First-principles data

When columbite-type MgV2O6 is calculated with DFT-r2SCAN, the volume is 10 Å³ per atom. In experiments on MgV2O6 (C2/m), the volume is 11.28 Å³/atom (diffraction). We ran DFT-r2SCAN on AlP2 (space group P6/mmm) and found that its volume is 16 Å³ per atom.